When HfCu3Se4 in P-43m, #215 is calculated with PBEsol, the incompressibility is 36 GPa. When B2 VFe is calculated with r2SCAN, the incompressibility is 112 GPa. In experiments on it, the bulk modulus is 176 GPa (ultrasonic pulse-echo). When BaRuRhGe2 in I-4m2, #119 is calculated with r2SCAN, the incompressibility is 70 GPa. We ran r2SCAN on Zn2Ge2As3P in C2, #5 and found that its incompressibility is 73 GPa.